Calculated properties

Within PET-OMat-S (machine-learned potential), LiAuCa [Imm2] (at 4.5 GPa) is found to have a volume of 20.2 Å^3/atom.

Cd₄SSe₂Te [P4̄m2] was studied in DFT-PBEsol, where its volume equals 28.6 Å^3/atom.

Mn3Fe4Co [P2/m] (at 10 GPa) was studied in MEAM (force field), where its volume equals 11.2 Å^3/atom.

Pd₂Pt [P3̄m1] was studied in SevenNet-0 (machine-learned potential), where its volume equals 15.6 Å^3/atom.

BiGa₄AgRh₂Ni₃ [P4/nmm] was studied in DFT-r2SCAN, where its volume equals 14.5 Å^3/atom.

In₂PdRh [Fm3̄m] was studied in DFT-PBEsol, where its volume equals 16.7 Å^3/atom.

Experimentally, AuLaSb2 (P4/nmm) has a volume of 25.66 Å³/atom (diffraction). Within rev-vdW-DF2, AuLaSb₂ [P4/nmm] is found to have a volume of 26.1 Å^3/atom.

Within PET-OMat-S (machine-learned potential), Ni₃CrAs₂ [Ibam] is found to have a volume of 12.9 Å^3/atom.

OsK₂O₂F₄ [C2/m] was studied in DFT-r2SCAN (remark: doubtful: two programs disagree under PBEsol), where its volume equals 14.7 Å^3/atom.

Within DFT-r2SCAN, Hg2Mg5S4Se3 [R3m] (+3% biaxial strain in the (11-20) plane) is found to have a volume of 25.9 Å^3/atom.

BeCu₂SiTe₄ [I4̄2m] was studied in r2SCAN+rVV10, where its volume equals 24.8 Å^3/atom.

As measured, NiP (Pbca) has a volume of 12.72 Å³/atom (diffraction). Within DFT-r2SCAN, nickel monophosphide [Cmc2₁] is found to have a volume of 12.2 Å^3/atom.

ZnCdTe2 [P-4m2] (-3% uniaxial strain along [110]) was studied in DFT-PBEsol, where its volume equals 30.8 Å^3/atom.

MoZnB4 [Immm] was studied in DFT-HSE06, where its volume equals 8.8 Å^3/atom.

ZrSeTe [I2₁2₁2₁] was studied in PET-OMat-S (machine-learned potential), where its volume equals 38.2 Å^3/atom.

Ga₃NPAs [Cm] was studied in DFT-PBEsol, where its volume equals 17.5 Å^3/atom.

Pd₂PtCoSi₅ [P3m1] was studied in DFT-r2SCAN, where its volume equals 15.2 Å^3/atom.

Within r2SCAN+U+rVV10, CoMoSeO6 [P21212] is found to have a volume of 12.2 Å^3/atom.

SnSc₂FeO₆ [P1] was studied in r2SCAN+U, where its volume equals 11.7 Å^3/atom.

Within DFT-PBEsol, Ni₄PtFeMn₄ [P4mm] (+0.8% biaxial strain in the (001) plane) is found to have a volume of 12.1 Å^3/atom.

As measured, IrGe (Pnma) has a volume of 15.37 Å³/atom (diffraction). Within DFT-HSE06, IrGe [Pnma] is found to have a volume of 15.3 Å^3/atom.

As measured, Eu3OsO7 (Cmcm) has a volume of 13.43 Å³/atom (diffraction). Within DFT-r2SCAN, Eu3OsO7 [Cmcm] is found to have a volume of 13.4 Å^3/atom.

Cs2NiTeO6 [P-3m1] (at 8 GPa) was studied in DFT-PBEsol, where its volume equals 15.3 Å^3/atom.

SnGaAg₄Sb₂ [Pmm2] was studied in PET-MAD-S 1.6 (machine-learned potential) (remark: doubtful: it relaxed to a cell whose proportions differ from the given one's by over 8%), where its volume equals 21.3 Å^3/atom.